Computed values

1. L21 Cu2TiAl: DFT (r2SCAN) mean atomic volume 13 Å^3/atom [observed: volume 13.66 Å³/atom (diffraction)]
2. tetragonal Nb3Te2 in #139: r2SCAN+rVV10 mean atomic volume 23 Å^3/atom
3. monoclinic GeZrSnO6 in #8: SevenNet-0+D3(BJ) (machine-learned potential) mean atomic volume 12 Å^3/atom
4. tetragonal AgCuRuF6 in #102: DFT (r2SCAN) mean atomic volume 14 Å^3/atom
5. Sn5S2Se2Te in R3m, +1.2% biaxial strain in the (10-10) plane: DFT (r2SCAN) mean atomic volume 28 Å^3/atom
6. tetragonal La2AgZn3Al4 in #115: DFT (r2SCAN) mean atomic volume 20 Å^3/atom
7. rhombohedral AsRhF6 in #148: DFT-PBEsol mean atomic volume 13 Å^3/atom
8. tetragonal BaRh2GeAs in #107, +3% biaxial strain in the (001) plane: hybrid DFT (HSE06) mean atomic volume 22 Å^3/atom
9. rhombohedral CdSe in #160, -2% uniaxial strain along [1-100]: DFT (r2SCAN) mean atomic volume 29 Å^3/atom [observed: unstrained CdSe (P63mc): volume 28.05 Å³/atom (diffraction)]
10. pyrite-type NiP2: DFT (LDA) mean atomic volume 13 Å^3/atom [observed: NiP2 (C2/c): volume 14.50 Å³/atom (diffraction)]
11. orthorhombic ordered Mg0.2Zn0.8Se in #31: DFT (r2SCAN) mean atomic volume 22 Å^3/atom
12. orthorhombic La4FeSn in #71: DFT (r2SCAN) mean atomic volume 30 Å^3/atom
13. KCuMoCl6 in C2/c: r2SCAN+U+rVV10 mean atomic volume 26 Å^3/atom
14. cubic CoBe4Si in #216: DFT-PBEsol mean atomic volume 8 Å^3/atom
15. cubic PdCu2 in #227: PET-OMat-S (machine-learned potential) mean atomic volume 13 Å^3/atom
16. triclinic C6H11NO2 in #2, +0.5% uniaxial strain along [010]: r2SCAN+D3(BJ)-ATM mean atomic volume 8 Å^3/atom [observed: unstrained C6H11NO2 (P-1): volume 8.07 Å³/atom (293 K, diffraction)]
17. CdZnHfS4 in Imma: r2SCANh mean atomic volume 21 Å^3/atom
18. orthorhombic La2In3AgS8 in #44: DFT (r2SCAN) mean atomic volume 26 Å^3/atom
19. monoclinic ordered Al0.5Ga0.5 in #8: DFT (LDA) mean atomic volume 22 Å^3/atom
20. tetragonal MnRh4AuGa2 in #123: DFT (r2SCAN) mean atomic volume 14 Å^3/atom
21. β-TeI in #12: PET-MAD-S 1.6+D3(BJ) (machine-learned potential) mean atomic volume 39 Å^3/atom [observed: volume 37.97 Å³/atom (diffraction)]
22. tetragonal NbRu in #129: DFT-PBEsol mean atomic volume 16 Å^3/atom [observed: NbRu (P4/mmm): volume 15.88 Å³/atom (diffraction)]
23. Zr3NbAl8 in R3m: DFT (r2SCAN) mean atomic volume 17 Å^3/atom
24. orthorhombic XeBr2 in #51: r2SCAN+rVV10 mean atomic volume 43 Å^3/atom
25. In2MoO6 in C2/c: r2SCAN+rVV10 mean atomic volume 12 Å^3/atom
26. monoclinic ordered InAl0.5Ga0.5NAs in #7, 2 + 2 superlattice: PET-MAD-S 1.6 (machine-learned potential) mean atomic volume 19 Å^3/atom
27. tetragonal CsRbMgI4 in #107: hybrid DFT (HSE06) mean atomic volume 46 Å^3/atom
28. orthorhombic La5FeAg2 in #55: DFT (r2SCAN) mean atomic volume 29 Å^3/atom
29. monoclinic TaTiMo10 in #12: hybrid DFT (HSE06) mean atomic volume 16 Å^3/atom
30. rhombohedral CuTlO2 in #166: PET-OMat-S (machine-learned potential) mean atomic volume 16 Å^3/atom
31. cubic Fe4Co3Ni in #229: DFT (r2SCAN) mean atomic volume 11 Å^3/atom
32. monoclinic Pd2PtCu2Au2 in #12: DFT (r2SCAN) mean atomic volume 15 Å^3/atom